DFT results

In the lab, C10H10Cd2N4O10 (P21/c) shows a volume of 10.64 Å³/atom (296 K, diffraction). When C10H10Cd2N4O10 (P21/c) is calculated with r2SCAN+rVV10, the volume is 9.7 Å³/atom.
We ran r2SCAN with HSE06 band edges on F vacancy in InF3 (R-3c) and found that its zero phonon line (hole capture at charge -1) is 5.16 eV, its relaxation energy (hole capture at charge -1) is 1.79 eV, its mean phonon energy (hole capture at charge -1) is 40 meV, its lower bound on the Huang Rhys factor (hole capture at charge -1) is 45.4, its classical barrier to nonradiative capture (hole capture at charge -1) is 1.58 eV and its emission peak if radiative (hole capture at charge -1) is 3.37 eV.
Experimentally, NaNiO2 (C2/m) has a bulk modulus of 119.6 GPa (monoclinic Jahn-Teller distorted layered, 290 K, high-pressure neutron powder diffraction). We ran r2SCAN+U on O'3-NaNiO2 (C2/m) and found that its bulk modulus is 126 GPa.
We ran r2SCAN on Cd11Np (Pm-3m) and found that its mean Bader charge (Np) is 1.38 e and its mean Bader charge (Cd) is -0.13 e.
When MoW2Nb (Immm) is calculated with r2SCAN, the shear modulus is 122 GPa, the Young's modulus is 319 GPa, the Poisson ratio is 0.30, the density is 14.2 g/cm³, the hydrostatic bulk modulus is 271 GPa and the universal anisotropy index is 0.20.
In experiments on SnCu3 (Cmcm), the volume is 14.27 Å³/atom (293 K, diffraction). We ran r2SCAN on SnCu3 (I4/mmm) and found that its volume is 14.0 Å³/atom.
When AgBC4N4 (silver tetracyanoborate) (P-43m) is calculated with r2SCAN (remark: signs depend on the cell's orientation), the Pockels coefficient (r41) is 0.36 pm/V.
We ran an estimate of Ce³⁺'s light (r2SCAN+U ΔSCF and a learned potential's force constants) on LaOI (lanthanum oxyiodide) (P4/nmm) and found that its estimated Stokes shift of Ce³⁺ is 0.18 eV and its estimated width of each of Ce³⁺'s two emission bands at 300 K is 176 meV.
We ran HSE06 on electrons in the conduction band of BiNdBa2O6 (C2/m) and found that its Seebeck coefficient at 900 K (doping 1e+18 per cm³) is -587 μV/K, its Seebeck coefficient at 900 K (doping 1e+19 per cm³) is -392 μV/K, its Seebeck coefficient at 900 K (doping 1e+20 per cm³) is -218 μV/K and its Seebeck coefficient at 900 K (doping 1e+21 per cm³) is -92 μV/K.
When Al3Ag4 (I4mm) (+2.4% (001) biaxial strain) is calculated with PBEsol (remark: doubtful), the energy relative to the unstrained cell is 4.579 meV/atom.
When InScN2 (P4/nmm) (-1.5% (001) biaxial strain) is calculated with HSE06, the calculated band gap is 1.48 eV.
When a Ta5Ge3(101)/AgCoO2(0001) stack is calculated with r2SCAN+rVV10 (remark: this method failed a lab check: work of separation), the work of separation is 3.31 J/m².
When Gd2Cl5 (P21/m) is calculated with r2SCAN+rVV10, the effective density of valence states at 300 K is 1.1e+20 per cm³ and the distance to the next valence band of its spin is 0.00 eV.
When Mn2SrRaO6 (P63/mmc) is calculated with r2SCAN with spin–orbit coupling, the orbital moments (spins along c, Mn) is -0.010 μB.
When ZnVY2N (P4/mmm) is calculated with r2SCAN (remark: metallic, and in good metals electrons carry most of the heat), the bulk over shear modulus is 1.50, the longitudinal sound speed is 5.96 km/s, the transverse sound speed is 3.55 km/s, the mean sound speed is 3.93 km/s, the Debye temperature is 441 K and the minimum lattice thermal conductivity is 1.0 W/(m K).
When Zn4RhMg (F-43m) is calculated with r2SCAN, the interband ε2 (3 eV) is 18 and the interband ε2 (5 eV) is 9.0.
We ran PBEsol on CrCoP2(010) surface (P21/m) (10.7 Å thick film) and found that its net moment is 0.13 μB/atom.
When Ba2NiTe4O10Cl2 (P-1) (at 600 K) is calculated with r2SCAN+U, the median speed (heat carriers along the best direction) is 1.6 km/s and the median lifetime (heat carriers along the best direction) is 3.2 ps.
When HfMnSe4 (C2/m) is calculated with rVV10 (remark: without LO-TO splitting), the top optical phonon is 239 cm-1.
In experiments on BaCl2Ba(OH)2 (phase not stated), the formation enthalpy is -1824.4 kJ/mol (298 K). When laurionite-type barium hydroxychloride is calculated with r2SCAN, the energy of formation is -2.34 eV/atom.
When Mo2Zn3O9 (P21/m) is calculated with r2SCAN, the electrons per atom (filled shells, Zn 3d) is 9.9, the band centre from the valence band top (filled shells, Zn 3d) is -4.46 eV, the electrons per atom (filled shells, Mo 4d) is 3.4, the band centre from the valence band top (filled shells, Mo 4d) is -4.54 eV, the electrons per atom (filled shells, O 2p) is 4.9 and the band centre from the valence band top (filled shells, O 2p) is -2.98 eV.
We ran r2SCAN on Co3Nd2Ge5 (Ibam) (remark: 4f moments left out) and found that its log moment slope with log volume is 2.21 and its hydrostatic bulk modulus is 116 GPa.
We ran r2SCAN on AlV3C (Pnma) and found that its states at the Fermi level is 0.74 per eV per atom.
When Na3I2Cl (Immm) is calculated with r2SCAN+rVV10, the electron mass (along b) is 0.31 m_e, the electron mass (along c) is 0.32 m_e and the electron mass (along a) is 0.34 m_e.